Task: estimate the DFT-r2SCAN result for Cu3OF5 (space group P-1).
Answer: theoretical minimum direct band gap 0.34 eV

Task: estimate the DFT-r2SCAN result for S 2p in monoclinic copper germanium sulphide (reference: 2H-TaS2, in space group 194).
Answer: electron binding energy with the valence band edge E_v taken as zero 162.52 eV, core-level shift 1.71 eV, initial-state core-level shift 1.39 eV and relaxation contribution to the binding energy shift 0.33 eV

Q: What does r2SCAN+rVV10 give for monoclinic In₂Se₃ (indium sesquiselenide) (space group Cc, monoclinic) (remark: without LO-TO splitting)?
A: The highest Γ-point phonon frequency is 235 1/cm.
Experimentally, In2Se3 (3-layer polytype, R3m) has a highest zone-centre phonon of 247.5 cm⁻¹ (powder, Raman).

Task: estimate the DFT-r2SCAN result for UB2 (space group P6/mmm) (remark: the magnetic order is undecided).
Answer: maximum local moment m_max 1.02 Bohr magnetons, saturation magnetization 0.42 T, absolute spin polarisation at the Fermi level 20 % and FM stabilisation energy against the most favourable competing order 2 meV per magnetic atom

Q: What does r2SCAN+rVV10 give for Cs2LaPrSe4 (space group P2/m)?
A: The Cs 5p orbital occupancy per atom is 6.0, the occupied Cs 5p band center relative to the valence band maximum is -7.91 eV, the La 5d orbital occupancy per atom is 1.7, the La 4f orbital occupancy per atom is 0.2, the occupied La 4f band center relative to the valence band maximum is -0.63 eV and the Pr 5d orbital occupancy per atom is 1.8.

Task: estimate the DFT-r2SCAN result for orthorhombic VMo₂Ir₃ (space group Pmmm, orthorhombic).
Answer: ε_2^inter(0.5 eV) 52, ε_2^inter(0.75 eV) 28, ε_2^inter(1 eV) 35, ε_2^inter(1.25 eV) 38, ε_2^inter(1.5 eV) 34 and ε_2^inter(2 eV) 35

Task: estimate the DFT-r2SCAN result for BiTaO4 (space group Pnna).
Answer: crystal density 9.06 g cm⁻³, energy relative to competing phases -32 meV per atom and cohesive energy (E_coh) 6.03 eV/atom
Experiment gives BiTaO4 (phase not stated) a density of 9.149 g/cm³ (from XRD lattice parameters).

Q: What does DFT-r2SCAN give for hexagonal TiS (titanium monosulphide) (space group P6̄m2, hexagonal)?
A: The average potential for lithium uptake down to 0.05 V is 0.62 V, the lithium storage capacity with a lower cutoff voltage of 0.05 V is 671 mAh/g and the volume expansion on discharge to 0.05 V vs. Li metal is 113 %.

Q: What does DFT-r2SCAN give for glassy Zr₀.₄₅Cu₀.₃₆P₀.₁₉ (remark: a learned potential made the glass)?
A: The mass per unit volume is 6.816 g cm⁻³ and the formation energy is -0.545 eV/atom.

Q: What does DFT-HSE06 give for MgCd4SSe4 (space group Imm2)?
A: The theoretical minimum direct band gap is 1.872 eV.

Task: estimate the r2SCAN + SOC result for electrons in KInP2S7 (space group C2).
Answer: maximum power factor per unit relaxation time (PF/τ) at room temperature 8.8 ×10¹⁰ W/(m K² s), maximum power factor per unit relaxation time (PF/τ) at 600 K 12 ×10¹⁰ W/(m K² s) and maximum power factor per unit relaxation time (PF/τ) at 900 K 11 ×10¹⁰ W/(m K² s)

Q: What does DFT-r2SCAN give for vacancy-assisted diffusion of substitutional Ge on Au sites in Au (gold)?
A: The energy barrier for three-dimensional migration is 0.35 eV, the energy of the highest saddle point for an impurity jump is 0.14 eV, the Q (diffusion) is 0.64 eV, the vacancy formation energy is 0.46 eV and the binding energy between a solute atom and a vacancy (positive if favourable) is 0.17 eV.
Measurements on Au (phase not stated) find an activation energy of diffusion of 145 kJ/mol (for Ge, 1010 to 1287 K, radiotracer).

Task: estimate the DFT-r2SCAN result for CuP2O6 (space group C2/c).
Answer: hole effective mass m_h* at 14° from [001] 27 m₀ and hole eff. mass (b direction) 37 m₀

Task: estimate the DFT-r2SCAN result for tetragonal ordered ScIn₀.₇₅Al₀.₂₅ (space group P4/mmm, tetragonal).
Answer: volume-specific absorption cross-section σ_abs/V of a small sphere in H₂O (400–700 nm) 15 μm²/μm³ and volume-specific absorption cross-section σ_abs/V of a small sphere in H₂O (700–1350 nm) 7.2 μm²/μm³

Q: What does DFT-HSE06 give for vacancy-assisted diffusion of substitutional Sc on Al sites in AlAs (aluminium arsenide) (q = -3)?
A: The energy barrier for three-dimensional migration is 1.83 eV and the energy of the highest saddle point for an impurity jump is 0.43 eV.

Task: estimate the DFT-PBEsol result for tetragonal YNb₂Ge₂ (space group I4/mmm, tetragonal) (with the lattice vectors of YV₂Ge₂).
Answer: minimum optical phonon frequency ω_min at the Γ point (imaginary modes negative) 159.6 1/cm